Calculated properties

- tetragonal LaMn4Si4Y (P4/mmm): r2SCAN meta-GGA (remark: metallic, and in good metals electrons carry most of the heat) bulk-to-shear modulus ratio 1.29, v_l 5.85 km/s, S-wave velocity V_S 3.61 km/s, Debye-averaged speed of sound 3.98 km/s, T_Debye 455 K, lower limit of lattice thermal conductivity 1.1 W m⁻¹ K⁻¹
- tetragonal magnesium orthotitanate, Mg 2p core electrons, reference: magnesium, in space group 194: r2SCAN meta-GGA BE relative to the VBM 47.33 eV, XPS binding energy shift -2.17 eV, initial-state contribution to the core-level shift -4.31 eV, screening correction to the initial-state core-level shift 2.14 eV
- orthorhombic B2MoTi (Pmc2_1): r2SCAN meta-GGA principal component of the electric field gradient at the titanium site 1.12 ×10²¹ V/m², EFG asymmetry parameter η at the Ti site 0.11, abs(C_Q) for Ti 6.69 MHz, highest-frequency Ti NQR line 1.43 MHz, principal component of the electric field gradient at the molybdenum site 3.28 ×10²¹ V/m², EFG asymmetry parameter η at the Mo site 0.03
- rhombohedral Cs2O3Sn2 (R-3m): DFT-LDA volume per atom 24 A^3/atom; vs lab value: Cs2O3Sn2 (Pnma): volume = 26.63 Å³/atom (diffraction)
- orthorhombic Rh2Sn(0 0 1) surface (Pnma), 16.0 Å thick: optB86b-vdW electron work function 4.7 eV
- monoclinic I3La4Si4 (C2/m): r2SCAN+rVV10 second-order elastic constant C46 -7.4 GPa
- MnO6ReSr2 double perovskite: r2SCAN meta-GGA volume per atom 13 A^3/atom
- ZnSi(As0.375P0.625)2 (I-42d), configurationally random alloy: r2SCAN meta-GGA heat of mixing 6.8 meV atom⁻¹, symmetric Margules parameter W 0.058 eV per shared site, volumetric mass density 3.94 g/cm3, volume expansion relative to Vegard's rule -0.1 %
- tetragonal Ir3RuSc4 (I4/mmm): r2SCAN meta-GGA volume per atom 16 A^3/atom
- hexagonal CaZn5 (P6/mmm): r2SCAN meta-GGA nearest-neighbour spacing d(Zn–Zn) 2.59 angstrom, nearest-neighbour bond length d(Ca–Zn) 3.07 angstrom
- orthorhombic BeCdTe2 (Pna2_1), absolute temperature 300 K: r2SCAN+rVV10 intragranular κ_lat along the a axis (grain size 100 nm) 2.1 W m⁻¹ K⁻¹, phonon thermal conductivity in the b direction inside one 100 nm grain 2.7 W m⁻¹ K⁻¹, lattice thermal conductivity κ_L of an individual 100 nm crystallite along the c axis 2.4 W m⁻¹ K⁻¹
- orthorhombic Co2FeSn3 (Pmma): r2SCAN+DMFT at 600 K with a fixed double counting, paramagnetic paramagnetic DMFT band gap 0.0 eV, maximum instantaneous local moment along a single axis (DMFT) 2.13 Bohr magnetons, largest long-lived local moment along one axis in paramagnetic DMFT 1.45 Bohr magnetons
- Na2Cu2SeS (P-6m2): HSE06 hybrid DFT calculated electronic band gap 1.2 eV
- orthorhombic Ag2SSnTe2 (Cmc2_1): r2SCAN+rVV10 elastic shear modulus 12 GPa, tensile modulus 33 GPa
- C36H20Fe4O12P2S2 (P-1): r2SCAN+rVV10 energy above hull (E_hull) 331 meV atom⁻¹, cohesion energy 5.42 eV/atom, volumetric mass density 1.77 g/cm3
- LaAlBr6 (Pnna): an estimate of Ce³⁺'s light (r2SCAN+U ΔSCF and a learned potential's force constants) predicted Stokes shift ΔS of the Ce³⁺ activator 0.11 eV, estimated FWHM of each of the two Ce³⁺ emission bands at 300 K 127 meV